Calculated properties

When ZnGa2O4 (110) on a LiCoO2 (10-14) substrate is calculated with r2SCAN+rVV10, the work of separation is 1.25 J/m², the shortest distance across is 1.91 Å and the interface dipole is 0.916 eV.
We ran MACE-MPA-0 (machine-learned potential) on Au4InSb3 (space group Cmmm) and found that its lowest optical phonon at the zone centre (negative if imaginary) is 30.26 cm⁻¹.
When FePS (space group P2/m, No. 10) is calculated with r2SCAN meta-GGA, the interband ε2 (0.5 eV) is 16, the interband ε2 (0.75 eV) is 7.4, the interband ε2 (1 eV) is 6.2, the interband ε2 (1.25 eV) is 8.6, the interband ε2 (1.5 eV) is 11 and the interband ε2 (2 eV) is 14.
We ran r2SCAN meta-GGA on SnSr<sub>2</sub> (space group Pnma, No. 62) and found that its density is 4.25 g/cm³, its energy above competing phases is -65 meV/atom and its cohesive energy is 3.04 eV/atom. Measurements on it find a density of 4.29 g/cm³ (NiSiTi type, X-ray diffraction).
When Al<sub>3</sub>NiRu<sub>2</sub> (space group P-3m1, No. 164) is calculated with r2SCAN meta-GGA, the resistivity from phonons at 300 K (in the basal plane) is 3.446 μΩ cm, the resistivity from phonons at 300 K (along c) is 3.901 μΩ cm, the electron-phonon coupling constant λ is 0.092 and the electrons' mean free path at 300 K is 41.94 nm.
When Cr<sub>3</sub>Rh<sub>4</sub>V (space group I4/mmm, No. 139) is calculated with r2SCAN meta-GGA, the log moment slope with log volume is 1.32 and the hydrostatic bulk modulus is 189 GPa.
When Fe<sub>2</sub>Nb<sub>3</sub>V<sub>4</sub> (space group P-1, No. 2) is calculated with r2SCAN meta-GGA, the volume is 14.5 Å³/atom.
We ran r2SCAN meta-GGA on chalcopyrite-type zinc silicon phosphide (-1% uniaxial strain along [110]) (remark: without LO-TO splitting) and found that its highest zone-center phonon is 491 cm-1. In the lab, unstrained ZnSiP2 (I-42d) shows a highest zone-centre phonon of 494 cm⁻¹ (optical phonon spectroscopy).
We ran r2SCAN+rVV10 on rhombohedral IrF<sub>3</sub>(0001) grown on cubic Si(111) and found that its shortest distance across is 1.66 Å.
When K2CN2 (space group C2/m) (at 300 K) is calculated with r2SCAN meta-GGA, the isochoric heat capacity is 1.77 MJ/(m³ K).
We ran r2SCAN meta-GGA on NbSi<sub>2</sub>Ti<sub>2</sub> (space group P4/mbm, No. 127) and found that its density is 5.30 g/cm³, its energy above competing phases is 21 meV/atom, its cohesive energy is 5.82 eV/atom and its states at Fermi level is 0.45 per eV per atom.
When BaFe<sub>3</sub>O<sub>12</sub>P<sub>3</sub> (space group Imma, No. 74) is calculated with r2SCAN+U and HSE06, the strongest infrared line is 888 cm-1, the strongest infrared line's intensity is 2481 km/mol, the total infrared intensity is 15148 km/mol and the highest polar longitudinal frequency is 1172 cm-1.
We ran r2SCAN+rVV10 on C<sub>18</sub>H<sub>14</sub>Cl<sub>2</sub>OTi (space group P-1, No. 2) and found that its field gradient Vzz (Ti) is -3.79 ×10²¹ V/m², its field gradient's asymmetry (Ti) is 0.51, its quadrupole coupling size (Ti) is 22.6 MHz, its highest NQR line (Ti) is 4.71 MHz, its field gradient Vzz (O) is 11.5 ×10²¹ V/m² and its field gradient's asymmetry (O) is 0.42.
When Ag2SnSiTe4 (space group Fmm2) (at 300 K) is calculated with r2SCAN+rVV10, the median free path (heat carriers) is 5.7 nm, the median speed (heat carriers) is 1.1 km/s and the median lifetime (heat carriers) is 5.2 ps.
When Ba2BiInO6 (space group Fm-3m) is calculated with r2SCAN meta-GGA, the energy above hull is 0.0 meV/atom, the cohesive energy is 4.72 eV/atom, the density is 7.61 g/cm³ and the formation energy with spin-orbit coupling is -2.088 eV/atom.
We ran r2SCAN+rVV10 on AsCsLi (space group C2/m, No. 12) and found that its mean Bader charge (Cs) is 0.64 e, its mean Bader charge (Li) is 0.86 e and its mean Bader charge (As) is -1.50 e.
We ran r2SCAN meta-GGA on PKU-5 (Al4B6O15) and found that its electron density of states mass is 0.61 m_e, its effective density of conduction states at 300 K is 1.2e+19 per cm³, its distance to the next conduction band is 0.83 eV, its hole mass is 4.9 m_e, its hole density of states mass is 7.8 m_e and its effective density of valence states at 300 K is 5.4e+20 per cm³.
We ran r2SCAN meta-GGA on CaPt<sub>6</sub>Sc<sub>5</sub> (space group Cmmm, No. 65) and found that its states at the Fermi level per eV per atom of its element (Ca 3d) is 0.23, its states at the Fermi level per eV per atom of its element (Sc 3d) is 0.53 and its states at the Fermi level per eV per atom of its element (Pt 5d) is 0.21.
We ran PBEsol+DMFT on monoclinic ordered MnCd$_{0.5}$Hg$_{0.5}$S$_{1.5}$Se$_{0.5}$ (space group Pm) (at the lattice parameters of Zn$_2$CdHgS$_3$Se) and found that its largest lasting moment of a d shell in the paramagnet is 4.777 μB and its largest instantaneous moment of a d shell is 4.800 μB.
We ran WC on B<sub>5</sub>N<sub>4</sub>Sb (space group Imm2, No. 44) and found that its density of states within about 0.2 eV of the Fermi level is 0.171 states/eV per atom.
When CaAu4Cd2 (space group I4/mmm) is calculated with r2SCAN meta-GGA, the permittivity at 633 nm (ε1) is -15 and the permittivity at 633 nm (ε2) is 24.
We ran r2SCAN+rVV10 on cubic CoSi<sub>2</sub>(110) grown on monoclinic BiVO<sub>4</sub>(010), lattice match 3 (remark: this method failed a lab check: work of separation) and found that its work of separation is 1.43 J/m².
When Cs<sub>2</sub>F<sub>6</sub>KMn (space group I4/mmm, No. 139) is calculated with GW (G0W0 from r2SCAN), the theoretical least direct gap is 4.96 eV, the theoretical band gap with spin-orbit coupling is 4.96 eV, the distance between the two spins' valence tops is 3.12 eV, the distance between the two spins' conduction bottoms is 1.69 eV, the quasiparticle weight at valence top is 0.77 and the quasiparticle weight at conduction bottom is 0.76.
We ran DFT (PBEsol) on BaFSbTe<sub>2</sub> (space group P4/mmm, No. 123) and found that its formation energy is -1.31 eV/atom.
We ran r2SCAN+rVV10 on CaWO<sub>4</sub>·2H<sub>2</sub>O (space group C2/c, No. 15) and found that its energy above hull is 56 meV/atom, its cohesive energy is 5.02 eV/atom, its density is 3.87 g/cm³ and its formation energy with spin-orbit coupling is -1.930 eV/atom.
When CaZn4Sn3 (space group P4/mmm) is calculated with r2SCAN meta-GGA, the formation energy is -0.11 eV/atom.
We ran r2SCAN meta-GGA on Mg3Be4P4H2 (space group R-3m) and found that its theoretical band gap is 1.41 eV.
When an oxygen-site vacancy (VO) in CaO<sub>6</sub>SrTi<sub>2</sub> (space group Pmc2<sub>1</sub>, No. 26) (site 2b at 0.5 0.32 0.49) is calculated with DD-RSH-CAM (remark: further charges may be stable), the transition level above valence band (+2/+1) is 4.71 eV.
When AuSbSr<sub>2</sub> (space group Fm-3m, No. 225) is calculated with HSE06 hybrid DFT, the theoretical least direct gap is 1.01 eV and the theoretical band gap with spin-orbit coupling is 0.68 eV.
When Bi<sub>4</sub>S<sub>7</sub>Sn (space group P2<sub>1</sub>/m, No. 11) is calculated with r2SCAN+rVV10, the mean Bader basin volume (Bi) is 22.9 Å³, the mean Bader basin volume (Sn) is 22.5 Å³ and the mean Bader basin volume (S) is 27.2 Å³.
When CaLi<sub>2</sub>OTe (space group P4/mmm, No. 123) is calculated with HSE12s, the theoretical band gap is 2.89 eV.
When In6P4AsSb (space group P3m1) is calculated with r2SCAN meta-GGA, the lowest optical phonon at the zone centre (negative if imaginary) is 27.56 cm⁻¹, the mean lattice thermal conductivity at 300 K is 13.93 W/(m K), the lattice thermal conductivity across the c axis at 300 K is 16.45 W/(m K) and the mean lattice thermal conductivity at 300 K with a single isotope of each element is 13.97 W/(m K).